Measured properties

When K3Zn2F7 (I4/mmm, Z = 2, diffraction) is measured, the cell volume is 350.3 Å³, or 14.60 Å³ per atom. When ThRh3 (L1_2, Pm-3m, Z = 1) is measured, the cell volume is 71.37 Å³, or 17.84 Å³ per atom.